Computed values

Mg2Ni2Ga3 in C2/m, No. 12; r2SCAN meta-GGA; density of states within about 0.2 eV of the Fermi energy 0.285 states/eV per atom
Ca5Ni17Ge8 in Amm2, No. 38; r2SCAN meta-GGA; bulk modulus B 120 GPa
RbPN2 in Fd-3m, No. 227; GAM; static dielectric constant κ 13.4
(0001) TiMo2Se4S2 surface in P3m1, No. 156, terminated by Se over Mo, Se and S; r2SCAN+rVV10; average surface formation energy 0.20 J/m2; E_cleav 25.0 meV/Å²; average of the principal surface stresses (mean of both faces, tension positive) 0.1 N/m
Ca2ZnCrN4 in Pmn21; r2SCAN meta-GGA; E above hull 48 meV atom⁻¹; energy of cohesion 4.37 eV per atom; crystal density 3.98 g/cm3
BaCuScS3 in Cmcm, No. 63, Cu antisite on the Sc site; r2SCAN with HSE06 band edges; zero-phonon transition energy for electron capture by the q = -1 defect 1.02 eV; Franck–Condon shift for electron capture at charge -1 0.47 eV; mean phonon energy of the q → q − 1 electron-capture transition with q = -1 17 meV; lower limit of the Huang-Rhys parameter for electron capture at q = -1 27.6; classical barrier height E_b for radiationless electron capture at defect charge -1 0.15 eV; emission peak energy for radiative electron capture in charge state -1 0.54 eV
SiTe (silicon monotelluride) in Cmc2_1, No. 36, nanosheet, 2-layer; rev-vdW-DF2; energy of cleavage 0.37 J/m2
Rb2HgGeBr6 in R-3, No. 148; r2SCAN+rVV10 shifted to the HSE06 gap; ordinary refractive index at 589 nm 2.35; n (E ∥ c, λ = 589 nm) 2.32
α-quartz SiO2 in P3221, Mg on Si's site next to interstitial F; HSE06 hybrid DFT (remark: Mg_Si–F_i can rearrange into a lower defect; F_i can rearrange into a lower defect); E_b for Fermi energy at mid-gap (> 0 is attractive) -0.50 eV
ordered In1.5Ga0.5O3 in R3, No. 146, temperature: 900, bands: hse06, carriers: electrons, doping: 19; perturbation theory (r2SCAN); optical dielectric constant (AMSET input) 4.4
TiFeGe in I4/mmm, No. 139; r2SCAN meta-GGA; unscreened free-electron (Drude) plasma energy 3.56 eV; smallest eigenvalue of the unscreened plasma frequency tensor 3.38 eV; lowest plasmon frequency 18.44 eV; percentage of solar radiation absorbed by an opaque slab 45 %; visible transmittance T_vis at a film thickness of 10 nm 24 %; energy width ΔE of the hyperbolic window 0.00 eV
88.3SnO2-11.7Al2O3 glass (mol%); r2SCAN+rVV10 (remark: a learned potential made the glass; this method failed its lab check; its conductivities tend to be low); thermal conductivity at 300 K from Allen-Feldman theory 0.817 W m-1 K-1; thermal diffusivity (300 K) 0.336 mm²/s
CaMgTi2O6 in R3, No. 146; r2SCAN meta-GGA; bulk modulus B 159 GPa
Ga4GeSb2Se in I-42m, No. 121, 121Sb Mössbauer effect; r2SCAN+rVV10; δ_IS (Sb, rel. to InSb) 0.88 mm/s; Sb Mössbauer quadrupole coupling constant e²qQ -1.44 mm/s; electric field gradient V_zz at Sb 3.30 ×10²¹ V/m²; η of the EFG at Sb 0.00
C28H24N2O2S in C2, No. 5; r2SCAN+rVV10; electron density-of-states effective mass 7.4 m_0; effective density of states for electrons at T = 300 K 5.1e+20 per cm³; E_CB2 − E_CB1 0.00 eV; hole effective mass m_p* 23 m_0; density-of-states mass m_d* for holes 13 m_0; VB effective density of states at 300 K 1.1e+21 per cm³
Rb2KLuCl6 in Fm-3m, No. 225; r2SCAN+rVV10; E above hull 48 meV atom⁻¹; energy of cohesion 3.95 eV per atom; crystal density 3.06 g/cm3
NaVWI6 in P4_2/m, No. 84; HSE06 hybrid DFT; net magnetization 0.00 μB per atom
Zr6FeNi in Amm2; r2SCAN meta-GGA; Drude plasma frequency 2.17 eV; root-mean-square Fermi velocity 1.87 ×10⁵ m/s; ρ_0λ product 21.5 ×10⁻¹⁶ Ω m²; lowest free-carrier plasma energy 1.42 eV; largest principal plasma frequency 3.06 eV; ρ_0λ along the best axis 11.7 ×10⁻¹⁶ Ω m²
RbCuTeSe3 in P2_12_12_1, No. 19, temperature: 300; Boltzmann equation in the hybrid HSE06; κ_l,avg (HSE06, T = 300 K) 0.35 W m-1 K-1; lowest directional lattice thermal conductivity at 300 K from the Boltzmann transport equation with HSE06 0.16 W m-1 K-1; ratio of largest to smallest principal lattice thermal conductivity at 300 K from the phonon Boltzmann equation at the HSE06 level 3.76; mode-averaged relative phonon linewidth ⟨Γ/ω⟩ (HSE06 + BTE, 300 K) 7.20 %; proportion of lattice thermal conductivity due to interband phonon tunnelling at 300 K (Boltzmann transport, HSE06) 33.12 %
C10H9NO2Se in P-1, No. 2; r2SCAN+rVV10; E above hull 203 meV atom⁻¹; energy of cohesion 5.01 eV per atom; crystal density 1.90 g/cm3
(100) NbCuAl surface in I4mm, No. 107, 4.3 Å slab; DFT (PBEsol); density of states within about 0.2 eV of the Fermi energy 0.556 states/eV per atom
Zr4InC2Bi in P-6m2, No. 187; r2SCAN meta-GGA; N(E_F) 0.27 per eV per atom
NbPd4Pt4 in I4/mmm, No. 139; r2SCAN meta-GGA (remark: metallic, and in good metals electrons carry most of the heat); ratio of bulk to shear moduli (K/G) 3.04; longitudinal sound velocity 4.57 km s⁻¹; speed of sound (transverse waves) 2.18 km s⁻¹; average speed of sound 2.46 km s⁻¹; characteristic Debye temperature Θ 295 K; glass limit of κ_lat 0.81 W m-1 K-1
Ba3Ru4Ga4 in I-43m, No. 217; r2SCAN meta-GGA; 5p orbital population per Ba atom (occupied states) 5.9; occupied Ba 5p band centre relative to E_F -13.34 eV; 4d orbital population per Ru atom (occupied states) 7.5; occupied Ru 4d band centre relative to E_F -1.67 eV; 4s orbital population per Ga atom (occupied states) 1.4; occupied Ga 4s band centre relative to E_F -6.11 eV
CaMnCl6 in R-3; SCAN+rVV10; net magnetization 0.38 μB per atom
(010) CaPtAl surface in Pbcm, No. 57, 3.8 Å slab; BEEF-vdW; density of states within about 0.2 eV of the Fermi energy 0.680 states/eV per atom
MoTe2 (molybdenum(IV) telluride) in P6_3mc, No. 186; r2SCAN+rVV10; bulk modulus B 38 GPa; vs observed: MoTe2 (P63/mmc): bulk modulus = 39.4 GPa (by x-ray diffraction under pressure, on a powder)
CrRh4NiGa2 in P4/mmm; WC; net magnetization 0.42 μB per atom
Ta3Ca on amorphous Al2O3; r2SCAN with HSE06 band edges (remark: a learned potential made the glass; doubtful); E_F − E_v at the interface 5.11 eV
KV(SO4)2 in C2/m, No. 12; r2SCAN+U; ratio of bulk to shear moduli (K/G) 1.57; longitudinal sound velocity 5.05 km s⁻¹; speed of sound (transverse waves) 2.96 km s⁻¹; average speed of sound 3.29 km s⁻¹; characteristic Debye temperature Θ 407 K; glass limit of κ_lat 1.1 W m-1 K-1
Ag2Mo2O7 in P-1; r2SCAN meta-GGA; ε_inf 5.48; ionic permittivity 11.2; index of refraction 2.34; linear birefringence 0.243; optical reflectivity at photon energies below E_g 0.161; electronic dipole polarizability 20.9 Å³ per formula unit
Sr3CaNi in Pm-3m, No. 221; r2SCAN meta-GGA; imaginary part of the interband dielectric function at 3 eV 4.4; imaginary part of the interband dielectric function at 5 eV 1.4